First-principles data

Crystal	Space group	Case	Theory	Remark	Result	experiment
MnTa3(PO4)6	P1	-	HSE	-	magnitude of the largest Mn magnetic moment within atomic spheres 3.34 μB	-
Fe2O(PO4)	C2/c	-	r2SCAN+U and PBEsol+U	-	low-frequency dielectric constant 26.8	-
TmMoO4	C2/c	-	r2SCAN+U	-	hole mass 11° off the c-axis 3.0 m₀; mh* (11° from a*) 18 m₀; hole effective mass along the b axis 29 m₀	-
CsRbLi2Sn2S4	Cm	-	MACE-MPA-0 (machine-learned potential)	-	minimum optical phonon frequency ω_min at the Γ point (imaginary modes negative) 22.85 1/cm	-
NiAs-type TiSe	P63/mmc	-	N12	-	cell volume per atom 16.1 Å³/atom	volume = 17.06 Å³/atom (diffraction)
hexagonal In₂AuAgO₄	P6̄m2	holes	HSE06 + spin-orbit coupling	-	Seebeck coefficient S at T = 600 K and doping concentration 1e+18 cm⁻³ 431 μV/K; Seebeck coefficient S at T = 600 K and doping concentration 1e+19 cm⁻³ 538 μV/K; Seebeck coefficient S at T = 600 K and doping concentration 1e+20 cm⁻³ 346 μV/K; Seebeck coefficient S at T = 600 K and doping concentration 1e+21 cm⁻³ 150 μV/K	-
monoclinic B₄C	P2₁/m	-	r2SCAN+rVV10	-	cell volume per atom 7.2 Å³/atom	-
orthorhombic Sn₂AlSr₂	Ibam	-	r²SCAN	-	N(EF) including spin-orbit coupling 0.62 per eV per atom	-
tetragonal SnO(001) with a M'-type GdTaO₄(001) overlayer	-	-	r2SCAN+rVV10	-	work of separation 0.73 J/m²; shortest nearest-neighbour distance across the interface 2.98 Å; potential step due to the interface dipole 0.54 eV	-
ZrMnAl5	P4/mmm	-	r2SCAN + spin-orbit coupling	-	MAE density -0.16 MJ/m³; MCA energy -0.12 meV per magnetic atom	-
L12 TiPt3	Pm-3m	-	r²SCAN	-	1D u_rms(Ti) at 298 K 0.068 Å; 1D u_rms(Pt) at 298 K 0.062 Å	-
tetragonal Pd₁₂Ti₃Zr	P4/mmm	-	r²SCAN	-	theoretical energy gap 0.00 eV	-
Sb2Te3 on SnS2	-	-	r2SCAN+rVV10 with HSE06 band edges	unreliable, as it has next to no gap; this method failed a lab check: barrier for holes	valence band offset of SnS₂ with respect to Sb₂Te₃ -2.018 eV	-
tetragonal Y₄Si₂O₇S₃	I4₁/amd	sulfur vacancy (V_S), site 4a: 0 0.75 0.12	r2SCAN with HSE06 band edges	further charges may be stable	emission bandwidth at 300 K for hole capture by a center of charge +1 0.56 eV	-
(201̄) monoclinic Zn₂Ba₃P₄ surface	C2/m	terminated by half a layer of Ba, with P beneath	r2SCAN+rVV10	-	surface energy σ 0.67 J/m²	-
Cs3GaS3	C2/m	-	r²SCAN	-	r2SCAN high-frequency relative permittivity 3.51	-